[r2SCAN+U] monoclinic Ni3AgBa2F12 (space group C2/m, No. 12): Curie temperature = 13 K, mean field temperature = 22 K, Curie Weiss temperature = -35 K, magnon bandwidth = 12 meV, spin wave stiffness = 107 meV Å², exchange stiffness = 0.17 pJ/m
[r2SCAN meta-GGA] orthorhombic IrCoHf (space group Imma, No. 74): Curie temperature = 476 K, mean field temperature = 683 K, Curie Weiss temperature = 683 K, magnon bandwidth = 362 meV
[r2SCAN meta-GGA] monoclinic MnAgTlBr5 (space group C2/c, No. 15): Curie temperature = 203 K, mean field temperature = 289 K, Curie Weiss temperature = 289 K, magnon bandwidth = 66 meV
[r2SCAN+U] monoclinic Mn3NiZn2O8 (space group C2/m, No. 12): Curie temperature = 128 K, mean field temperature = 208 K, Curie Weiss temperature = 156 K, magnon bandwidth = 49 meV, spin wave stiffness = 61 meV Å², exchange stiffness = 1.5 pJ/m
[r2SCAN+U] rhombohedral SnScCo2O6 (space group R3, No. 146): Curie temperature = 84 K, mean field temperature = 100 K, Curie Weiss temperature = 100 K, magnon bandwidth = 31 meV, spin wave stiffness = 106 meV Å², exchange stiffness = 1.2 pJ/m
[r2SCAN meta-GGA] LiV3I8 (space group R-3m): Curie temperature = 102 K, mean field temperature = 144 K, Curie Weiss temperature = 144 K
[r2SCAN meta-GGA] double perovskite OsBa2LiO6: Curie temperature = 112 K, mean field temperature = 197 K, Curie Weiss temperature = 197 K, magnon bandwidth = 177 meV; vs lab value: Curie-Weiss temperature = -55.7 K (from the high-temperature magnetic susceptibility, on a polycrystal)
[r2SCAN meta-GGA] orthorhombic Zn2FeHf3 (space group Cmmm, No. 65): Curie temperature = 454 K, mean field temperature = 660 K, Curie Weiss temperature = 660 K
[r2SCAN+U+rVV10] monoclinic chromium pentafluoride (space group C2/c, No. 15): Curie temperature = 10 K, mean field temperature = 14 K, Curie Weiss temperature = 14 K, magnon bandwidth = 13 meV, spin wave stiffness = 24 meV Å², exchange stiffness = 0.13 pJ/m